Computed values

[HSE] cadmium zinc telluride Cd3ZnTe4 (#215), (110) face, top layer Te, then 2 Cd, from the bulk band edges: E_vac − E_VBM = 5.71 eV
[r²SCAN] zinc manganese silicide ZnMnSi (#129) (remark: not the ground state): magnetic moment per atom = 0.72 μB per atom
[RPBE] corundum-type Ti2O3 (R-3c): speed of sound for longitudinal waves = 8.34 km/s, S-wave velocity VS = 4.36 km/s, Debye temperature (ΘD) = 657 K; vs expt.: longitudinal speed of sound = 8.523 km/s (α-Al2O3 type, 300 K, Hill average of single-crystal constants, ultrasonic pulse), transverse speed of sound = 4.529 km/s (α-Al2O3 type, 300 K, Hill average of single-crystal constants, ultrasonic pulse), Debye temperature = 674 K (calorimetric, specific heat)
[LDA] TiVO4 (C2/m): maximum atom-resolved spin moment = 0.863 Bohr magnetons
[HSE06 with spin–orbit coupling] indium selenide In2Se3 (#164): intrinsic Seebeck coefficient along the a axis at 600 K = -404 μV/K, intrinsic Seebeck coefficient along the a axis at 900 K = -280 μV/K, Seebeck tensor component Scc at 600 K without doping = 50 μV/K, Seebeck tensor component Scc at 900 K without doping = 31 μV/K
[HSE] C5H5NO3SZn (P21/c): calculated Eg^dir = 4.32 eV, calculated electronic band gap Eg with SOC included = 4.06 eV
[GGA-PBEsol] Li2YO6I (#148), at a pressure of 12 GPa: lowest Γ-point phonon frequency excluding acoustic modes (imaginary reported as negative) = 165.9 1/cm, average high-frequency dielectric constant = 3.739, zero-frequency electronic refractive index (directional average) = 1.934, birefringence (ne − no) = 0.027
[r²SCAN] V-Mn-Co-Pt compound VMnCoPt (#47): μ0M = 0.61 T, spin polarization of the density of states at the Fermi level = -79 %
[PBEsol+DMFT] Ti-W-Cr compound Ti2WCr3 (#123): largest long-lived d-shell local moment in the paramagnetic state = 1.601 Bohr magnetons, largest instantaneous d-shell moment m_inst = 2.541 Bohr magnetons, quasiparticle mass enhancement = 1.919
[HSE] KCrAs2OSe6 (C2): calculated Eg^dir = 1.97 eV
[r²SCAN+U] cobalt rhodium oxide Co5RhO8 (#166), T = 600 K: 50% thermal conductivity accumulation frequency at 100 nm grain size = 123 1/cm, 90% thermal conductivity accumulation frequency at 100 nm grain size = 302 1/cm
[r²SCAN] Ho-Ga-Al compound HoGaAl (#63), spin-paired calculation: atomic volume = 20.2 A^3/atom